Calculated properties

[PBEsol+DMFT] Fe-Ir compound FeIr₂ in No. 164: electronic heat capacity coefficient γ = 27.681 mJ/(mol K²)
[PBEsol+DMFT] Co-In-Sn-Bi compound CoIn₂SnBi in No. 156: electronic heat capacity coefficient γ = 8.685 mJ/(mol K²)
[PBEsol+DMFT] Sc-Cu-Co compound ScCu₂Co in No. 123, in the unit cell of ScIr₂Co: electronic heat capacity coefficient γ = 3.548 mJ/(mol K²)
[DFT (r2SCAN)] Sc-Hf-Al compound Sc₂Hf₃Al in No. 65: energy above hull = 101 meV/atom, cohesive energy = 5.21 eV/atom, states at Fermi level = 1.02 per eV per atom, unenhanced Sommerfeld coefficient = 14.46 mJ/(mol K²), density = 8.45 g/cm³, formation energy with spin-orbit coupling = -0.090 eV/atom
[PBEsol+SOC] lanthanum silver antimonide LaAgSb₂ in No. 129: electron phonon coupling lambda = 0.31, three lowest branches share of lambda = 13 %, superconducting temperature = 0.00 K, superconducting temperature anisotropic = 0.18 K, Sommerfeld coefficient with phonon enhancement = 4.3 mJ/(K² mol of formula units), states of both spins at Fermi level = 0.34 per eV per atom [measured: electron–phonon coupling constant = 0.34 (single crystal, by McMillan's formula, McMillan formula with onset Tc = 0.29 K), superconducting temperature = 0.27 K (within the charge-density-wave state, by relaxation calorimetry, on a single crystal), Sommerfeld coefficient = 1.948 mJ/(mol K²) (within the charge-density-wave state, above 1 K, by relaxation calorimetry, on a single crystal)]
[DFT (r2SCAN)] Ca-Zr-Zn compound Ca₃ZrZn₄ in No. 123: energy above hull = 46 meV/atom, cohesive energy = 2.45 eV/atom, states at Fermi level = 0.57 per eV per atom, unenhanced Sommerfeld coefficient = 10.72 mJ/(mol K²), density = 4.37 g/cm³
[PBEsol+DMFT] NbCo2Ni in R-3m, (0001) surface, 12.3 Å film: electronic heat capacity coefficient γ = 25.196 mJ/(mol K²)
[PBEsol+DMFT] Rh-Ni-Pt compound RhNi₂Pt₂ in No. 12: electronic heat capacity coefficient γ = 33.750 mJ/(mol K²)
[DFT (r2SCAN)] lanthanum nickel gallium sulfide La₃NiGaS₇ in No. 173: vibrational entropy (50 K) = 41 J/(mol K), vibrational entropy (100 K) = 126 J/(mol K), vibrational entropy (200 K) = 277 J/(mol K), vibrational entropy (298 K) = 383 J/(mol K), vibrational entropy (600 K) = 583 J/(mol K), vibrational entropy (1000 K) = 734 J/(mol K)
[r2SCAN, harmonic, at constant volume] Pd2InAl in Fm-3m: harmonic heat capacity at 298 K by r2SCAN = 95.6 J/(mol K)
[DFT (r2SCAN)] Co-Pd-Pt compound CoPdPt₁₄ in No. 38: energy above hull = 48 meV/atom, cohesive energy = 5.53 eV/atom, states at Fermi level = 1.52 per eV per atom, unenhanced Sommerfeld coefficient = 57.3 mJ/(mol K²), density = 19.87 g/cm³, formation energy with spin-orbit coupling = -0.002 eV/atom
[DFT (r2SCAN)] InHfSbO₆ in No. 163: vibrational entropy (50 K) = 11.7 J/(mol K), vibrational entropy (100 K) = 43.2 J/(mol K), vibrational entropy (200 K) = 110.7 J/(mol K), vibrational entropy (298 K) = 171.0 J/(mol K), vibrational entropy (600 K) = 304.2 J/(mol K), vibrational entropy (1000 K) = 414.0 J/(mol K)
[DFT (r2SCAN)] hafnium zinc oxide Hf₃ZnO in No. 63: energy above hull = 40 meV/atom, cohesive energy = 5.91 eV/atom, states at Fermi level = 0.51 per eV per atom, unenhanced Sommerfeld coefficient = 6.00 mJ/(mol K²), density = 12.67 g/cm³, formation energy with spin-orbit coupling = -1.227 eV/atom
[DFT (r2SCAN)] Sr5Ca4 in I4/mmm: energy above hull = 29 meV/atom, cohesive energy = 1.90 eV/atom, states at Fermi level = 1.22 per eV per atom, unenhanced Sommerfeld coefficient = 25.83 mJ/(mol K²), density = 2.19 g/cm³
[PBEsol+DMFT] barium palladium arsenide BaPdAs, thin (112̄0)-oriented layer, ≈9 Å thick, Pd → Pt substitution at the outermost Pd sites: electronic heat capacity coefficient γ = 6.474 mJ/(mol K²)
[DFT (r2SCAN)] calcium nickel platinum germanide Ca₂NiPt₄Ge₃ in No. 115: energy above hull = 42 meV/atom, cohesive energy = 5.08 eV/atom, states at Fermi level = 0.61 per eV per atom, unenhanced Sommerfeld coefficient = 14.5 mJ/(mol K²), density = 10.49 g/cm³, formation energy with spin-orbit coupling = -0.744 eV/atom
[DFT (r2SCAN)] Ca-Y-Pd compound CaY₅Pd₆ in No. 71: energy above hull = 20 meV/atom, cohesive energy = 4.80 eV/atom, states at Fermi level = 0.51 per eV per atom, unenhanced Sommerfeld coefficient = 14.5 mJ/(mol K²), density = 7.24 g/cm³
[DFT (r2SCAN)] Y-Sc-Fe compound YSc₂Fe in No. 11: energy above hull = 142 meV/atom, cohesive energy = 4.13 eV/atom, states at Fermi level = 0.77 per eV per atom, unenhanced Sommerfeld coefficient = 7.24 mJ/(mol K²), density = 4.21 g/cm³
[PBEsol+DMFT] epsilon-Fe, -1.5% (112̄0) biaxial strain: electronic heat capacity coefficient γ = 4.035 mJ/(mol K²) [measured: unstrained Fe (phase not stated): Sommerfeld coefficient = 5 mJ/(mol K²) (1 to 20 K)]
[DFT (r2SCAN)] Ti-Nb-Mn-Fe compound TiNbMnFe in No. 216: cohesive energy = 4.83 eV/atom, states at Fermi level = 0.26 per eV per atom, unenhanced Sommerfeld coefficient = 2.44 mJ/(mol K²), density = 7.75 g/cm³
[PBEsol+DMFT] Ni-Zn compound NiZn₃ in No. 139: electronic heat capacity coefficient γ = 2.792 mJ/(mol K²)
[DFT (r2SCAN)] non-crystalline Ti₅₀Cu₂₉B₂₁ (remark: a learned potential made the glass): vibrational entropy at 300 K = 3.12 k_B per atom, zero-point energy = 48.3 meV/atom
[DFT (r2SCAN)] Cu₂PdAsSe₄ in No. 82: energy above hull = 123 meV/atom, cohesive energy = 3.24 eV/atom, states at Fermi level = 0.59 per eV per atom, unenhanced Sommerfeld coefficient = 11.12 mJ/(mol K²), density = 5.87 g/cm³
[DFT (r2SCAN)] cerium americium oxide Ce₆Am₄O₁₉ in No. 8: cohesive energy = 6.51 eV/atom, states at Fermi level = 0.26 per eV per atom, unenhanced Sommerfeld coefficient = 18.0 mJ/(mol K²), density = 8.70 g/cm³, formation energy with spin-orbit coupling = -3.550 eV/atom